monoclinic SnCaP2S6 (space group P2_1) | r²SCAN+rVV10 | atomic volume 22.2 Å^3/atom
rhombohedral MgGeAs2 (magnesium germanium arsenide) (space group R-3m) | r2SCAN | atomic volume 19.9 Å^3/atom
cubic In3BP4 (space group P-43m) | BLYP | atomic volume 23.6 Å^3/atom
quartz-type boron arsenate | r2SCAN | atomic volume 10.3 Å^3/atom; vs experiment: volume 10.25 Å³/atom (diffraction)